Calculated properties

formula  space group  case  measured  theory  magnetic moment [μB/atom]
CoPt3  Cmmm  -  Co0.25Pt0.75 (Pm-3m): saturation moment per atom 0.7 μB  DFT-PBEsol  0.71
ZnMn2O4  I41/amd  -  -  r2SCAN+U  0.00
BaUCl6  R-3  -  -  r2SCAN+U  0.25
NaNb12C9S6  P-31m, No. 162  -  -  DFT-r2SCAN  0.00
V5Rh4Pd  P4/mmm, No. 123  -  -  DFT-r2SCAN  0.00
KNaMg3O4  Cm, No. 8  -  -  DFT-r2SCAN  0.00
CuMnCl3I  P1, No. 1  -  -  DFT-PBEsol  0.67
Co2Ni3Ag  P4/mmm  -1.5% biaxial strain in the (001) plane  -  DFT-PBEsol  0.86
Ta3Ni  Pm-3n, No. 223  at the lattice parameters of Ta3Pd  -  DFT (LDA)  0.00
C4H16Br3CeO4  P-1, No. 2  -  -  r2SCAN+rVV10  0.04
MoS2  Pa-3, No. 205  P = 2 GPa  -  mBEEF  0.67
Ti5Mn3  P4/mmm, No. 123  -  -  DFT-r2SCAN  0.19